DFT-r2SCAN predicts that monoclinic Zr11C8 (space group C2/m, No. 12) (remark: the magnetic order is undecided) has a net moment of 0.06 μB/atom.
DFT-r2SCAN predicts that Sc6Cu2In (space group Immm) has a net moment of 0.09 μB/atom.
WC predicts that Heusler Co2FeSi (sheared by +5.4% between the [001] and [110] axes) has a net moment of 1.29 μB/atom. In experiments on unstrained Co2FeSi (L2_1 Heusler, Fm-3m), the saturation moment per atom is 1.492 μB (5 K, SQUID magnetometry).
DFT-r2SCAN gives orthorhombic LiBaGe2 (space group Pnma, No. 62) a net moment of 0.00 μB/atom.
HSEsol gives a (100) film of Hf2IrCo2 (about 10 Å thick (on the ordered crystal's own axes)) a net moment of 0.47 μB/atom.
DFT-r2SCAN gives monoclinic Ag2HgRuF8 (space group P2/m, No. 10) a net moment of 0.00 μB/atom.
DFT-HSE06 predicts that the (10-10) surface of MnNi3Zn2 (space group P-3m1) (3.5 Å film) has a net moment of 0.95 μB/atom.
DFT-r2SCAN predicts that tetragonal RbLaNb2O7 (space group P4/mmm, No. 123) has a net moment of 0.00 μB/atom.
DFT-HSE06 predicts that orthorhombic La3WO7 (space group Cmcm, No. 63) has a net moment of 0.09 μB/atom.
DFT-r2SCAN gives TiNiIrGa (space group F-43m) a net moment of 0.00 μB/atom.
r2SCAN+rVV10 predicts that Ca2HfF8 (space group C2/m) has a net moment of 0.00 μB/atom.
r2SCAN+U predicts that rhombohedral Ag2HfVO5 (space group R-3, No. 148) has a net moment of 0.00 μB/atom.
DFT-r2SCAN gives cubic Ce3Sn (space group Pm-3m, No. 221) a net moment of 1.25 μB/atom.
r2SCAN+U predicts that rhombohedral InAl2TiO6 (space group R32, No. 155) has a net moment of 0.00 μB/atom.
DFT-r2SCAN gives RuBe2 (space group P-62m) a net moment of 0.00 μB/atom.
r2SCAN0 predicts that tetragonal Li2LaGaO4 (space group I-42m, No. 121) has a net moment of 0.00 μB/atom.
DFT-r2SCAN predicts that rhombohedral PdGaO2 (space group R-3m, No. 166) has a net moment of 0.00 μB/atom.
DFT-r2SCAN predicts that rhombohedral Hf2Zr2Mn6InGa (space group R-3m, No. 166) (remark: the magnetic order is undecided) has a net moment of 0.00 μB/atom.
DFT-r2SCAN gives orthorhombic Ti3V13 (space group Amm2, No. 38) a net moment of 0.18 μB/atom.
MS-B86bl gives rhombohedral lanthanum ferrite (+2% uniaxial strain parallel to [11-20]) (remark: doubtful: the cells may differ in a second way, such as a distortion that only some of them made, so their differences needn't come from the stated change) a net moment of 0.91 μB/atom. As measured, unstrained LaFeO3 (orthorhombic perovskite, Pnma) has a saturation moment per atom of 0.0088 μB (single crystal, in a saturating field, weak ferromagnetic moment of canted antiferromagnet).
DFT-r2SCAN predicts that triclinic NaMoRe2O6 (space group P-1, No. 2) has a net moment of 0.00 μB/atom.
DFT-r2SCAN predicts that orthorhombic LiPN2 (space group Pna2_1, No. 33) has a net moment of 0.00 μB/atom.
r2SCAN+U+rVV10 gives Cs3RbCo2Cl8 (space group P-3m1) a net moment of 0.00 μB/atom.
DFT-r2SCAN predicts that orthorhombic ZrWRe2N6 (space group Ama2, No. 40) has a net moment of 0.00 μB/atom.